Calculated properties

According to r2SCAN+rVV10, CuLi2RbSe2 in No. 139 has an average volume per atom of 24 Å^3/atom.
At the r2SCAN+rVV10 level, germanium telluride in No. 62 shows an average volume per atom of 28 Å^3/atom. In the lab, GeTe (Fm-3m) shows a volume of 26.81 Å³/atom (diffraction).
At the AM05 level, AlLaF6 in No. 148 shows an average volume per atom of 18 Å^3/atom.
According to SevenNet-l3i5 (machine-learned potential), K2SrCdBiSb in I212121 has an average volume per atom of 38 Å^3/atom.
At the r2SCAN+U level, PuKO3 in No. 221 shows an average volume per atom of 16 Å^3/atom.
At the PBEsol level, Hf4Ca3SrSb8 in No. 166 (2 GPa) shows an average volume per atom of 27 Å^3/atom.
At the PBEsol level, Cs3SO4F in No. 215 shows an average volume per atom of 23 Å^3/atom.
At the r²SCAN level, Th3Pd5-type Er3Si5 shows an average volume per atom of 19 Å^3/atom.
At the r2SCAN+U level, CuCo2F9 in C2 shows an average volume per atom of 13 Å^3/atom.
At the PBEsol level, ThZrTiO6 in Cm (+0.8% uniaxial strain along [100]) shows an average volume per atom of 14 Å^3/atom.
At the HSE06 level, Pt2Ni6La4SiGe7 in No. 121 shows an average volume per atom of 17 Å^3/atom.
At the PBEsol level, Cd2Mg2STe3 in No. 8 (1.5 GPa) shows an average volume per atom of 30 Å^3/atom.
At the revTPSS level, Zr2Al in I4/mmm shows an average volume per atom of 20 Å^3/atom.
At the r2SCAN+U level, MnMgTeO6 in No. 149 shows an average volume per atom of 11 Å^3/atom.
At the r2SCAN+U level, TiAgO2 in No. 10 shows an average volume per atom of 13 Å^3/atom.
At the r²SCAN level, CrLuB4 in No. 55 shows an average volume per atom of 9 Å^3/atom.